Calculated properties

Formula & Space group & Case & expt. & Theory & Electronic heat capacity coefficient γ [mJ/(mol K²)] \\
\hline
Mg2Hf2Mn & I4/mmm & - & - & PBEsol+DMFT & 8.130 \\
AlRhLi2 & F-43m, No. 216 & - & - & PBEsol+DMFT & 3.068 \\
Mo2Ge3 & I4/mmm, No. 139 & - & - & PBEsol+DMFT & 7.505 \\
Ir3Fe & Pm-3m, No. 221 & +2.25% uniaxial strain along [110], other dimensions held & - & PBEsol+DMFT & 17.504 \\
CuRu9Fe2 & P4/mmm, No. 123 & - & - & PBEsol+DMFT & 53.56 \\
RuTaBaAs2 & I-4m2, No. 119 & - & - & PBEsol+DMFT & 7.860 \\
In2MnZr6 & P-62m, No. 189 & - & - & PBEsol+DMFT & 18.297 \\
NbO & Pm-3m, No. 221 & +0.5% uniaxial strain along [111] & unstrained NbO (ordered defect NaCl, Pm-3m): Sommerfeld coefficient = 2.48 mJ/(mol K²) & PBEsol+DMFT & 2.588 \\
SrMn2C2 & I4/mmm & - & - & PBEsol+DMFT & 25.745 \\
RuTiZrPb3O9 & Amm2, No. 38 & +2.4% biaxial strain in the (100) plane & - & PBEsol+DMFT & 60.00 \\
MoSnS4 & Pm, No. 6 & - & - & PBEsol+DMFT & 5.004 \\
Ni3Mg2As & R-3m, No. 166 & - & - & PBEsol+DMFT & 10.152 \\
Co9Ni2Ir & P-62m & - & - & PBEsol+DMFT & 180.8 \\
Ni3Sn2Sb & P4/mmm & - & - & PBEsol+DMFT & 6.024 \\
Ga5NiSc6 & Cmmm, No. 65 & - & - & PBEsol+DMFT & 26.72 \\
Sn2MoNb5 & P-4m2, No. 115 & - & - & PBEsol+DMFT & 27.792 \\
Ir4Co4RhHf3 & P2/m, No. 10 & - & - & PBEsol+DMFT & 62.60 \\
In3TiC3 & P6_3/mmc, No. 194 & - & - & PBEsol+DMFT & 11.368 \\
NiSc2As(010) slab & Amm2, No. 38 & 5.5 Å film & - & PBEsol+DMFT & 14.508 \\
AlNi5Se2 & I4/mmm, No. 139 & - & - & PBEsol+DMFT & 14.168 \\
SrNiSiN & P4/nmm & (100) surface, 7.5 Å film & - & PBEsol+DMFT & 1.900 \\
Mn4WTi5 & P4/mmm, No. 123 & - & - & PBEsol+DMFT & 39.26 \\
PdTiGe & P-62m, No. 189 & - & - & PBEsol+DMFT & 2.715 \\
Heusler SnNi2Nb & - & - & Sommerfeld coefficient = 5.16 mJ/(mol K²) & PBEsol+DMFT & 5.952 \\